Computed values

| crystal | symmetry | case | functional | remark | result | measured |
|---|---|---|---|---|---|---|
| YSc(BO₃)₂ | R3̄, no. 148 | holes | HSE06 + spin-orbit coupling | - | Seebeck coefficient at 900 K and a carrier concentration of 1e+18 cm⁻³ 852 μV/K; Seebeck coefficient at 900 K and a carrier concentration of 1e+19 cm⁻³ 654 μV/K; Seebeck coefficient at 900 K and a carrier concentration of 1e+20 cm⁻³ 456 μV/K; Seebeck coefficient at 900 K and a carrier concentration of 1e+21 cm⁻³ 259 μV/K | - |
| BaNiSn₃ | I4mm, no. 107 | - | r2SCAN+rVV10 | - | volume 25.2 Å3/atom | - |
| non-crystalline Si–P–O (31 at.% Si, 2 at.% P and 67 at.% O) | - | - | r2SCAN+rVV10 | a learned potential made the glass; this method failed its lab check; its conductivities tend to be low | κ_AF(300 K) 0.896 W/(m·K); heat diffusivity at 300 K 0.546 mm²/s | - |
| C₁₂H₈CdN₈S₂ | P1̄, no. 2 | - | r2SCAN+rVV10 | - | volume 11.5 Å3/atom | volume = 12.05 Å³/atom (173 K, diffraction) |
| Ag₂CdSiSeTe₃ (010) | Cm, no. 8 | 13.1 Å film | r²SCAN | - | VBM depth below vacuum 5.46 eV | - |
| LaPd₂Ag | Pmmn, no. 59 | - | r²SCAN | - | volume-normalized absorption cross section of a small nanosphere in water (400–700 nm) 17 μm²/μm³; volume-normalized absorption cross section of a small nanosphere in water (700–1350 nm) 7.0 μm²/μm³ | - |
| sigma-nickel pyrophosphate | - | - | r2SCAN+U | - | largest on-site spin moment (sphere-integrated) 1.74 μB; stabilization energy of the best altermagnetic state over the best competing magnetic state -3.1 meV per magnetic atom | - |
| orthorhombic zinc monoantimonide | - | Te incorporated on the Sb sublattice (Te(Sb)) | r2SCAN with HSE06 band edges | - | trap level E_t − E_v (+1/−1) 0.31 eV; trap depth E_c − E_t (+1/−1) 0.31 eV | - |
| NaCa₂Si₃O₈(OH) | P1̄, no. 2 | Mg incorporated on the Na sublattice (Mg(Na)), in the growth that favours it most | r2SCAN with HSE06 band edges | further charges may be stable | defect formation enthalpy with the Fermi energy at midgap 1.56 eV | - |
| FePdPt₂O₆ | Cmmm, no. 65 | - | r2SCAN+U | - | hull distance 8 meV/atom; calculated density 9.60 g/cm^3; heat of formation with spin-orbit effects included -0.951 eV per atom | - |
| NiIn₃Sn | C2/m, no. 12 | - | r²SCAN | - | volume-normalized absorption cross section of a small nanosphere in water (400–700 nm) 9.9 μm²/μm³; volume-normalized absorption cross section of a small nanosphere in water (700–1350 nm) 2.8 μm²/μm³ | - |
| La₂CuPuS₅ | Cmc2₁, no. 36 | - | HSE06 | - | calculated E_gap 0.31 eV | - |
| germanium tetrafluoride | C2/c, no. 15 | - | vdW-DF-cx | - | volume 14.0 Å3/atom | GeF4 (I-43m): volume = 16.50 Å³/atom (diffraction) |
| Ca2Rh3As | R-3m | -0.5% biaxial strain in the (0001) plane | PET-OMAD-S (machine-learned potential) | - | volume 17.0 Å3/atom | - |
| LiTa₃O₈ | C2/c, no. 15 | - | r²SCAN | - | κ_L along the highest-κ direction at 300 K (r2SCAN, BTE) 4.10 W/(m·K) | - |
| Sr₂Ga₃Ge | Pmm2, no. 25 | - | r²SCAN | - | interband ε_2 at 0.5 eV 13; interband ε_2 at 0.75 eV 11; interband ε_2 at 1 eV 9.8; interband ε_2 at 1.25 eV 9.3; interband ε_2 at 1.5 eV 8.6; interband ε_2 at 2 eV 19 | - |
| CaAl₄Te₇ | Pmn2₁, no. 31 | at 300 K | r2SCAN+rVV10 | - | lattice thermal conductivity along the a axis within a single 100 nm grain 0.69 W/(m·K); single-grain lattice thermal conductivity κ_l (b axis, 100 nm grain) 1.2 W/(m·K); κ_L along c in a single 100 nm grain 1.2 W/(m·K) | - |
| Hf₃Ir₂Au₃ | P6̄2m, no. 189 | - | r²SCAN | - | lightness (L*) 75; color coordinate a* 6; CIELAB b* (+ yellow, − blue) 1; CIELAB chroma C* 6 | - |
| HfSn₂TiS₈ | C2/m, no. 12 | - | optPBE-vdW | - | volume 23.2 Å3/atom | - |
| AuBPAs | Pmm2, no. 25 | - | rev-vdW-DF2 | - | electronic DOS in a window of about ±0.2 eV centered on the Fermi energy 0.202 states/eV per atom; average v_F 7.141 10⁵ m/s | - |
| Cs₆Hg₂Cl | P2₁/c, no. 14 | - | r²SCAN | - | magnetic moment 0.00 Bohr magnetons per atom | - |
| SrNiSn2 | R-3m | - | r²SCAN | - | unscreened Drude plasma energy 4.42 eV; lowest bare plasma energy over all polarisations 3.34 eV; ħω of the lowest plasmon 12.44 eV; solar absorptivity of the opaque material 52 %; VLT (10 nm film) 42 %; width of the energy range where the principal components of Re ε differ in sign 0.00 eV | - |
| MgFeV(P₂O₇)₂ | P1, no. 1 | - | r2SCAN+U | - | N_v at 300 K 6.7e+20 per cm³; energy separation to the next valence band of the same spin 0.08 eV; depth of the opposite-spin valence-band top below the VBM 1.67 eV | - |
| C₂₁H₁₅ClO₂S | P1̄, no. 2 | - | HSE06 | - | calculated direct gap E_g^dir 3.24 eV; calculated E_gap with SO coupling 3.24 eV | - |
| tin(IV) selenite | P2₁/c, no. 14 | conduction-band electrons | r2SCAN + spin-orbit coupling | - | Seebeck coefficient at 600 K and a carrier concentration of 1e+18 cm⁻³ -653 μV/K; Seebeck coefficient at 600 K and a carrier concentration of 1e+19 cm⁻³ -455 μV/K; Seebeck coefficient at 600 K and a carrier concentration of 1e+20 cm⁻³ -261 μV/K; Seebeck coefficient at 600 K and a carrier concentration of 1e+21 cm⁻³ -90 μV/K | - |
| Ti₆O | P3̄1m, no. 162 | O(1s) photoemission peak, reference: IrO2, in space group 136 | r²SCAN | - | BE relative to E_F 531.80 eV; ΔBE 1.80 eV; initial-state component of the XPS chemical shift 1.20 eV; final-state contribution to the core-level shift 0.59 eV | - |
| AuIn₂ | I4/mcm, no. 140 | - | MACE-MPA-0 (machine-learned potential) | - | formation enthalpy -0.16 eV per atom | AuIn2 (Fm-3m): formation enthalpy = -18 kcal/mol (298.15 K) |
| Mo₀.₂₅W₀.₇₅Se₂/molybdenum sulfide selenide van der Waals heterostructure | - | - | r2SCAN+rVV10 with HSE06 band edges | this method failed a lab check: barrier for holes | valence band lineup (MoSeS measured from Mo₀.₂₅W₀.₇₅Se₂) -0.928 eV | - |
| Ba₂PtZrO₆ | Fm3̄m, no. 225 | - | r²SCAN | - | O 2p PDOS per atom integrated over occupied states 5.1; O 2p-band center vs. VBM (occupied states) -2.88 eV | - |
| Fe₅Rh₄Pt | P4/mmm, no. 123 | - | r²SCAN | - | largest on-site spin moment (sphere-integrated) 3.44 μB | - |
| CuInO(AsO₄) | P1̄, no. 2 | - | r2SCAN+rVV10 | - | site magnetic moment (max.) 0.70 μB; magnetization 0.00 T; min(E_non-FM) − E_FM -2 meV per magnetic atom | - |
| Co₃O₂F₄ | P1̄, no. 2 | - | r2SCAN+U | - | Θ_CW -682 K | - |